Crystal & Space group & Case & Method & Remark & Volume per atom [Å3/atom] & observed \\
\hline
orthorhombic YMn₂PN & Cmcm, orthorhombic & - & DFT (PBEsol) & doubtful: it relaxed to a cell whose proportions differ from the given one's by over 8% & 12.3 & - \\
tetragonal Rh₂AgCu₃ intermetallic & P4/mmm, tetragonal & - & DFT (PBEsol) & - & 13.0 & - \\
orthorhombic magnesium manganese boride (MgMnB₄) & Pbam, orthorhombic & - & DFT (r2SCAN) & - & 8.7 & - \\
MgBe12C5N2 & R-3m & - & DFT (r2SCAN) & - & 7.0 & - \\
Mn7Os & I4/mmm & - & DFT (PBEsol) & - & 11.1 & - \\
tetragonal ordered In₀.₂₅Al₀.₇₅Bi & I4̄2m, tetragonal & - & DFT (r2SCAN) & - & 33.7 & - \\
Nb₂CAs MAX phase & P6₃/mmc, hexagonal & - & DFT (r2SCAN) & - & 14.4 & - \\
monoclinic ordered Hf₁.₅Zr₀.₅C & Pm, monoclinic & +2% uniaxial strain along [010] & SevenNet-l3i5 (machine-learned potential) & - & 17.3 & - \\
tetragonal Y₅Sc₄Pd₄ intermetallic & I4/m, tetragonal & - & DFT (r2SCAN) & - & 24.2 & - \\
tetragonal Zr₆PdIn intermetallic & I4/mmm, tetragonal & - & DFT (r2SCAN) & - & 21.8 & - \\
RuSb & Pnma & +2.4% biaxial strain in the (010) plane & DFT (r2SCAN) & - & 18.6 & unstrained RuSb (Pnma): volume 18.15 Å³/atom (diffraction) \\
Pb4CdS4Se & R3m & - & hybrid DFT (HSE06) & - & 25.7 & - \\